Calculated properties

r2SCAN+DMFT at 600 K with a fixed double counting, paramagnetic gives MnGe in P63/mmc a PM-state E_gap (DMFT) of 0.0 eV, a DMFT instantaneous local magnetic moment of 3.14 μB and a local magnetic moment at long times in dynamical mean-field theory of 2.85 μB. As measured, MnGe (P213) has a band gap of 0 eV (a metal, no gap).
r2SCAN+DMFT at 600 K with U = 6.4 eV and a fixed double counting, paramagnetic gives eta-carbide Mo3Mn3C (u: 6.4, double counting: fixed, bands: r2scan, kelvin: 600) a PM-state E_gap (DMFT) of 0.0 eV, a max. long-lived local moment m_z (DMFT, PM phase) of 1.04 μB and a maximum DMFT instantaneous local moment √⟨m_z²⟩ of 2.35 μB.
PBEsol+DMFT at 600 K with a fixed double counting, paramagnetic predicts that Fe2CoSn in Cmcm (double counting: fixed, bands: pbesol, kelvin: 600) has a PM-state E_gap (DMFT) of 0.0 eV, a max. long-lived local moment m_z (DMFT, PM phase) of 2.07 μB and a maximum DMFT instantaneous local moment √⟨m_z²⟩ of 2.47 μB.
PBEsol+DMFT at 600 K with a fixed double counting, paramagnetic gives SnV2O6 in P-31m (double counting: fixed, bands: pbesol, kelvin: 600) a PM-state E_gap (DMFT) of 0.0 eV, a mass enhancement m*/m from DFT+DMFT of 2.10, an electronic specific heat coefficient γ per formula unit from dynamical mean-field theory of 49.0 mJ/(mol K²), a max. long-lived local moment m_z (DMFT, PM phase) of 0.72 μB and a maximum DMFT instantaneous local moment √⟨m_z²⟩ of 1.60 μB.
r2SCAN+DMFT at 600 K with a fixed double counting, paramagnetic predicts that V5GaC2 in Amm2 (double counting: fixed, bands: r2scan, kelvin: 600) has a PM-state E_gap (DMFT) of 0.0 eV, a mass enhancement m*/m from DFT+DMFT of 1.27, an electronic specific heat coefficient γ per formula unit from dynamical mean-field theory of 19.9 mJ/(mol K²), a max. long-lived local moment m_z (DMFT, PM phase) of 0.42 μB and a maximum DMFT instantaneous local moment √⟨m_z²⟩ of 1.96 μB.
PBEsol+DMFT at 600 K with U = 6.5 eV, paramagnetic predicts that Mg2TiO3 in Immm (u: 6.5, double counting: following, bands: pbesol, kelvin: 600) has a PM-state E_gap (DMFT) of 1.0 eV, a max. long-lived local moment m_z (DMFT, PM phase) of 1.90 μB and a maximum DMFT instantaneous local moment √⟨m_z²⟩ of 2.03 μB.
PBEsol+DMFT at 600 K with U = 7.8 eV and a fixed double counting, paramagnetic gives CoV2O4 in I41/amd (u: 7.8, double counting: fixed, bands: pbesol, kelvin: 600) a PM-state E_gap (DMFT) of 0.6 eV, a max. long-lived local moment m_z (DMFT, PM phase) of 2.77 μB and a maximum DMFT instantaneous local moment √⟨m_z²⟩ of 2.81 μB.
PBEsol+DMFT at 600 K with a fixed double counting, paramagnetic predicts that Ir3Sn7 in Im-3m has a PM-state E_gap (DMFT) of 0.0 eV, a mass enhancement m*/m from DFT+DMFT of 1.03, an electronic specific heat coefficient γ per formula unit from dynamical mean-field theory of 4.4 mJ/(mol K²), a maximum DMFT instantaneous local moment √⟨m_z²⟩ of 1.25 μB and a max. long-lived local moment m_z (DMFT, PM phase) of 0.00 μB.
r2SCAN+DMFT at 600 K with a fixed double counting, paramagnetic predicts that NbFe12Co3Be32 in I-4m2 (double counting: fixed, bands: r2scan, kelvin: 600) has a PM-state E_gap (DMFT) of 0.0 eV, a max. long-lived local moment m_z (DMFT, PM phase) of 0.86 μB and a maximum DMFT instantaneous local moment √⟨m_z²⟩ of 1.87 μB.
PBEsol+DMFT at 600 K with a fixed double counting, paramagnetic gives FeGe2 in P4/mmm (double counting: fixed, bands: pbesol, kelvin: 600) a PM-state E_gap (DMFT) of 0.0 eV, a mass enhancement m*/m from DFT+DMFT of 1.90, an electronic specific heat coefficient γ per formula unit from dynamical mean-field theory of 10.0 mJ/(mol K²), a max. long-lived local moment m_z (DMFT, PM phase) of 0.60 μB and a maximum DMFT instantaneous local moment √⟨m_z²⟩ of 1.81 μB. Experiment gives FeGe2 (I4/mcm) a band gap of 0 eV (metallic, no gap).
PBEsol+DMFT at 600 K with a fixed double counting, paramagnetic gives Sc4FePd3Sb4 in P-43m (double counting: fixed, bands: pbesol, kelvin: 600) a PM-state E_gap (DMFT) of 0.0 eV, a mass enhancement m*/m from DFT+DMFT of 3.72, an electronic specific heat coefficient γ per formula unit from dynamical mean-field theory of 91.5 mJ/(mol K²), a max. long-lived local moment m_z (DMFT, PM phase) of 1.65 μB and a maximum DMFT instantaneous local moment √⟨m_z²⟩ of 2.12 μB.
PBEsol+DMFT at 600 K with a fixed double counting, paramagnetic gives CaMgFe4 in F-43m (double counting: fixed, bands: pbesol, kelvin: 600) a PM-state E_gap (DMFT) of 0.0 eV, a mass enhancement m*/m from DFT+DMFT of 4.42, an electronic specific heat coefficient γ per formula unit from dynamical mean-field theory of 211.2 mJ/(mol K²), a max. long-lived local moment m_z (DMFT, PM phase) of 1.90 μB and a maximum DMFT instantaneous local moment √⟨m_z²⟩ of 2.39 μB.